## SrZn(SO4)2 (space group R-3)
r2SCAN meta-GGA results
elastic constant (C11): 136 GPa
elastic constant (C12): 48.1 GPa
elastic constant (C13): 43.3 GPa
elastic constant (C33): 85.3 GPa
elastic constant (C44): 39.1 GPa
elastic constant (C14): 6.5 GPa

## CsRbHCl (space group R3m)
r²SCAN+SOC results
r2SCAN gap with the coupling: 3.67 eV

## cubic ZrN (100) contact to rhombohedral KLaTe2 (10-14)
r²SCAN+rVV10 with HSE06 band edges results
remark: this method failed a lab check: a barrier's change between two metals on one substrate
electron barrier: 0.194 eV
hole barrier: 1.77 eV

## TaNbCuAl3 (space group R3m), uniaxially strained by +2% along [1-100], zero transverse strain
r2SCAN meta-GGA results
lowest optical phonon at the zone centre (negative if imaginary): 118.9 cm⁻¹

## La(001) on TiC(001) (rock salt structure)
r²SCAN+rVV10 results
work of separation: 2.22 J/m²
work of adhesion (at most twice the metal's surface energy): 1.68 J/m²
contact angle: 0 degrees
spacing: 2.42 Å

## K3Au3Sb2 (space group R-3m), K on Au's site, in the growth that favours it most
r²SCAN+rVV10 with HSE06 band edges results
formation energy with Fermi level in mid gap: 1.39 eV

## C9H11MnN9O2 (space group C2/c)
r²SCAN+rVV10 results
site moments (Mn): 4.24 μB

## Zr3Mn8Al (space group P3m1)
r2SCAN meta-GGA results
mean Bader charge (Zr): 1.19 e
mean Bader charge (Mn): -0.47 e
mean Bader charge (Al): 0.20 e

## Rb2H2Se (space group C2/c)
r²SCAN+rVV10 results
energy above hull: 0.0 meV/atom
cohesive energy: 2.59 eV/atom
density: 3.31 g/cm³

## Ba2RuCuGa6 (space group R-3m)
r2SCAN meta-GGA results
energy of formation: -0.40 eV per atom

## wurtzite aluminum arsenide, uniaxial strain ε = -1.2% along [0001]
r2SCAN meta-GGA results
energy relative to the unstrained cell: 1.556 meV/atom
uniaxial stress, positive in tension: -1.811 GPa

## Sr2O(OH)2 (space group P-3m1)
HSE06 hybrid DFT results
calculated layer band gap: 4.39 eV

## La2AgIrO6 (space group R-3)
r2SCAN meta-GGA results
energy of formation: -2.17 eV per atom

## Ba2ScHfSe6 (space group Fm-3m)
r²SCAN+rVV10 results
volume: 28.1 Å³ per atom

## SrAl2GeO6 (space group C2/c), O vacancy, site 8f at 0.14 0.21 0.7
r²SCAN with HSE06 band edges results
remark: further charges may be stable
transition level above valence band (+2/0): 2.96 eV
transition level below conduction band (+2/0): 2.65 eV

## hexagonal CdSe (11-20) grown on tetragonal Ca2ZnN2 (001)
r²SCAN+rVV10 results
work of separation: 0.66 J/m²
shortest distance across: 2.32 Å
interface dipole: 2.46 eV

## Sr2Zn2In (space group C2/c)
r2SCAN meta-GGA results
energy of formation: -0.37 eV per atom

## YFeCd5 (space group P4/mmm), ε_biax = -0.8% in the (110) plane
MACE-MPA-0 (machine-learned potential) results
remark: not the ground state
volume: 22.7 Å³ per atom

## Ca2Sc4P3O2 (space group I4/mmm)
r2SCAN meta-GGA results
interband ε2 (3 eV): 4.5
interband ε2 (5 eV): 8.1

## Sr3Nd2UAs6 (space group C2/m)
r²SCAN+rVV10 results
remark: 4f levels left out
energy above hull: 36 meV/atom
density: 6.09 g/cm³
formation energy with spin-orbit coupling: -1.435 eV/atom

## Au5ZnBi (space group P4/mmm)
r2SCAN meta-GGA results
field gradient Vzz (Zn): -0.31 ×10²¹ V/m²
field gradient's asymmetry (Zn): 0.00
quadrupole coupling size (Zn): 0.900 MHz
highest NQR line (Zn): 0.270 MHz
field gradient Vzz (Bi): 12.9 ×10²¹ V/m²
field gradient's asymmetry (Bi): 0.00

## CaSn2S4 (space group Pnma)
r²SCAN+rVV10 results
bulk over shear modulus: 2.69
longitudinal sound speed: 4.24 km/s
transverse sound speed: 2.11 km/s
mean sound speed: 2.37 km/s
Debye temperature: 235 K
minimum lattice thermal conductivity: 0.52 W/(m K)

## cubic lutetia
r²SCANh results
calculated band gap: 5.05 eV
observed: band gap 5.5 eV (optical edge)

## Hf2Ni9Ga (space group P4/mmm)
r2SCAN meta-GGA results
quadrupole coupling size (Ga): 1.04 MHz
highest NQR line (Ga): 0.518 MHz

## ZrSiSe–TiS3 monolayer interface
r²SCAN+rVV10 results
unrelaxed work of separation: 0.304 J/m²
spacing: 3.33 Å
work function of the contact: 4.90 eV
change of vacuum level on adding the sheet: 0.180 eV

## Sr2MgAsP (space group Cmc2_1)
HSE06+SOC results
undoped Seebeck coefficient (900 K): -443 μV/K

## ScZrIr2Ga4 (space group Amm2)
r2SCAN meta-GGA results
colour CIELAB (L*): 76
colour CIELAB (a*): 5
colour CIELAB (b*): 3
colour CIELAB (C*): 6

## Zr4FePt (space group I422)
r²SCAN+SOC results
orbital moments (spins along c, Zr): -0.006 μB
orbital moments (spins along c, Fe): 0.039 μB
orbital moments (spins along c, Pt): 0.020 μB
orbital moments (spins along a, Fe): 0.066 μB

## NiRhCu (space group P3m1)
r²SCAN+SOC results
magnetic hardness parameter: 2.08
bound on the energy product: 34 kJ/m³
spin magnetisation: 0.42 T

## Li6Fe5O12 (space group C2)
r²SCAN+U results
hole mass (at 10° from c): 1.5 m_e
hole mass (along b): 2.8 m_e
hole mass (at 10° from the normal to the bc plane): 8.6 m_e

## chromium germanium carbide MAX phase (space group P6_3/mmc)
B3LYP results
spin moment of Cr: 2.34 μB

## RbSnAs (space group R3m)
MS2 results
energy of formation: -0.39 eV per atom